DFT results

Calculations on CaNi2O4 (space group P-1) with r2SCAN+U yield a Ni 3d orbital occupancy per atom of 8.1, a centroid of the occupied Ni 3d PDOS (E_VBM = 0) of -3.54 eV, an O 2p orbital occupancy per atom of 5.1 and a centroid of the occupied O 2p PDOS (E_VBM = 0) of -3.13 eV.
With r2SCAN with spin–orbit coupling, we obtain for hexagonal Cu3P (remark: The undoped crystal's own electrons and holes change the coefficient by 10 μV/K or more up to 10²¹ per cm³ at 300 K, up to 10²¹ at 600 K and up to 10²¹ at 900 K, and the second set's often at heavier doping and lower temperature too. Those values hang on the overlap, and on giving electrons and holes the same relaxation time. r2SCAN can close a real gap) a S_undoped(300 K) of 34 uV/K, a S_undoped(600 K) of 41 uV/K and a S_undoped(900 K) of 33 uV/K.
With r2SCAN+rVV10, we obtain for Ca8As5Se (space group I-4) an optical absorption per unit volume of a small spherical particle in water between 400 and 700 nm of 3.8 μm²/μm³ and an optical absorption per unit volume of a small spherical particle in water between 700 and 1350 nm of 5.1 μm²/μm³.
Calculations on SrNi2(AsO4)2 (space group R-3) (at 300 K) with r2SCAN+U yield a lattice thermal conductivity along the a axis of 2.0 W m⁻¹ K⁻¹, a κ_L along b of 2.0 W m⁻¹ K⁻¹ and a LTC along the c-axis of 1.2 W m⁻¹ K⁻¹.
With r²SCAN, we obtain for LaAg2Zn3 (space group Cmcm) a V_zz at the La nucleus of -4.03 ×10²¹ V/m², an EFG asymmetry parameter η at the La site of 0.39, a modulus of the lanthanum nuclear quadrupole coupling e²Qq/h of 20.1 MHz, a La NQR frequency ν_NQR (highest line) of 4.24 MHz, a V_zz at the Ag nucleus of -3.56 ×10²¹ V/m² and an EFG asymmetry parameter η at the Ag site of 0.54.
With r2SCAN+U+rVV10 shifted to the HSE06 gap, we obtain for CsYMnBr6 (space group P312) a n(E ⊥ c) at 589 nm of 1.78 and a n (E ∥ c, λ = 589 nm) of 1.76.
Calculations on ZrTaNbIr (space group F-43m) with r²SCAN yield a Re ε_r at 633 nm wavelength of -0.69 and an Im(ε) at 633 nm of 24.
With WC, we obtain for AuSn4InSb4 (space group P2) a calculated band-gap energy of 0.00 eV.
With r²SCAN, we obtain for Sc5MnRh6 (space group Immm) a K_0 of 153 GPa.
Calculations on RbPtH2Cl8 (space group P-1) with r2SCAN+rVV10 shifted to the HSE06 gap yield a calculated energy difference ΔE (absorption onset minus band gap) of 0.07 eV, an absorption threshold for vertical transitions at α = 10 μm⁻¹ of 1.85 eV and an ideal solar cell efficiency η (thickness L = 0.5 μm, direct absorption) of 31.3 %.
With r²SCAN, we obtain for YSiBO5 (space group P3121) an Y 4d orbital occupancy per atom of 1.0, a centroid of the occupied Y 4d PDOS (E_VBM = 0) of -3.55 eV, a Si 3p orbital occupancy per atom of 0.9, a centroid of the occupied Si 3p PDOS (E_VBM = 0) of -4.92 eV, a B 2p orbital occupancy per atom of 1.1 and a centroid of the occupied B 2p PDOS (E_VBM = 0) of -6.44 eV.
Calculations on crystalline TiAlN2 on amorphous ZrO2 with 2 O/nm² between them with r2SCAN with HSE06 band edges (remark: a learned potential made the glass; doubtful) yield a hole injection barrier of 4.082 eV.
Calculations on Pd5Ag4 (space group I4/mmm) with r²SCAN yield a ΔH_f of -0.06 eV atom⁻¹.
With r2SCAN+SOC, we obtain for the neutral C interstitial in Sr2NiCuAs2 (space group P-6m2) (24-atom cell) (remark: doubtful) a density of electronic states g(E) within roughly 0.4 eV on either side of the Fermi level of 0.329 states/eV per atom.
Calculations on Zr3Pt4P4 (space group I-42m) with HISS yield a m_e* of 0.52 mₑ.
Calculations on Zr5NiSn3 (space group P63/mcm) with r²SCAN yield a G of 64.3 GPa, a modulus of elasticity of 163 GPa, a Poisson's coefficient ν of 0.27, a mass per unit volume of 7.64 g/cm3, a B of 117 GPa and a universal anisotropy of 0.03.
With GGA-PBEsol, we obtain for Pd substituting for Pt in BaPt4Ge12 (space group Im-3) (1 in 8) a substitution energy of 0.43 eV.
Calculations on RaMgBiH (space group P3m1) with r2SCAN with spin–orbit coupling yield a spin-orbit splitting energy Δ_0 of the valence band of 1.58 eV, a valence-band spin splitting Δ_v of 2 meV, an α (VB spin splitting) of 0.05 eV Å, a CB spin splitting of 17 meV and a spin-splitting parameter α of the conduction band of 0.64 eV Å.
With r²SCAN, we obtain for a (213)-oriented YPS4 surface (space group I41/acd) (terminated by S (out of PS), with 2 S (out of Y2S2), S, 2 S, 2 Y (out of Y2S2), P (out of PS) and P3S3 beneath) an outward relaxation of surface S atoms relative to the slab center of -0.40 Å.
With r²SCAN, we obtain for NiInZrS3 (space group P21/m) a Fermi-level DOS projected onto Ni 3d orbitals (per eV per Ni atom) of 1.06, a Fermi-level DOS projected onto In 5s orbitals (per eV per In atom) of 0.099, a Fermi-level DOS projected onto In 5p orbitals (per eV per In atom) of 0.038, a Fermi-level DOS projected onto Zr 4d orbitals (per eV per Zr atom) of 0.17 and a Fermi-level DOS projected onto S 3p orbitals (per eV per S atom) of 0.17.
Calculations on a S vacancy defect in Mg5Se4S (space group Immm) with r2SCAN with HSE06 band edges (remark: further charges may be stable) yield a full width at half maximum of the emission band at 300 K for hole capture at charge +1 of 0.48 eV.
Calculations on Cs3F2Br (space group P-3m1) (-1.5% biaxial strain in the (10-10) plane) with r²SCAN yield a cell parameter along the c axis of 11.13 Å, a mass per unit volume of 4.402 g/cm3, an average nearest-neighbour interatomic distance of 3.110 Å, a shortest Cs–neighbor distance in the first coordination shell of 3.027 Å, a longest Cs–neighbour distance in the first coordination sphere of 3.076 Å and an out-of-plane strain normal to (10-10) of 1.721 %.
With r²SCAN, we obtain for CaZrMn4Si4 (space group P4/mmm) a G of 83.0 GPa, a modulus of elasticity of 205 GPa, a Poisson's coefficient ν of 0.23, a mass per unit volume of 5.03 g/cm3, a B of 128 GPa and a universal anisotropy of 0.51.
With r²SCAN, we obtain for FeGa4Al (space group I4/mcm) a mass per unit volume of 6.34 g/cm3, a decomposition energy (negative if stable) of 49 meV atom⁻¹, a cohesive energy (E_coh) of 3.32 eV atom⁻¹ and a D(E_F) of 0.33 per eV per atom.
With r2SCAN with spin–orbit coupling, we obtain for n-type carriers in CdIn4As4Se (space group R3m) (remark: The undoped crystal's own electrons and holes change the coefficient by 10 μV/K or more up to 10¹⁸ per cm³ at 600 K and up to 10¹⁸ at 900 K, and the second set's often at heavier doping and lower temperature too. Those values hang on the gap, and on giving electrons and holes the same relaxation time. r2SCAN usually makes a gap too narrow. HSE06 gives these bands a gap of 0.35 eV) a Seebeck coefficient S at T = 900 K and doping concentration 1e+18 cm⁻³ of -107 uV/K and a Seebeck coefficient S at T = 900 K and doping concentration 1e+19 cm⁻³ of -99 uV/K.
With PET-OMat-S (machine-learned potential), we obtain for AgAlTe2 (space group Pmn21) a cell volume per atom of 31.9 Å3/atom. Measurements on AgAlTe2 (I-42d) find a volume of 29.31 Å³/atom (diffraction).
Calculations on the VNi2Ga–AlGaN2 (000-1) interface with r²SCAN yield an areal energy density of the interface of 1.85 J m⁻².
With r²SCAN, we obtain for Sc2MgS (space group R-3m) an optical absorption per unit volume of a small spherical particle in water between 400 and 700 nm of 23 μm²/μm³ and an optical absorption per unit volume of a small spherical particle in water between 700 and 1350 nm of 7.6 μm²/μm³.
Calculations on a (100)-oriented Sr5SSe4 surface (space group I4/mmm) (8.7 Å film) with HISS yield a surface electron affinity of 1.90 eV.
Calculations on V3Cr2W7 (space group Immm) (+2.4% biaxial strain in the (100) plane) with PET-OMAD-S (machine-learned potential) yield a wavenumber of the lowest-lying optical phonon at the Brillouin zone centre (negative if imaginary) of 110.5 cm⁻¹.
Calculations on Pr2TaNbO8 (space group C2) with HSE yield a ΔH_f of -3.26 eV atom⁻¹.
Calculations on Fe2PoBr8 (space group C2/m) with HSE yield a size of the largest magnetic moment inside any iron atomic sphere of 3.49 μB.